Calculated properties

Within hybrid DFT (HSE06), silver(I) dicyanamide (AgC₂N₃) (space group Pnma) (2 GPa) is found to have an average volume per atom of 14.4 Å3/atom. Experiment gives AgC2N3 (Pnma) at ambient pressure a volume of 14.53 Å³/atom (diffraction).
Within BLYP+U, YRu₂P₂ (space group I4/mmm) is found to have an average volume per atom of 16.7 Å3/atom.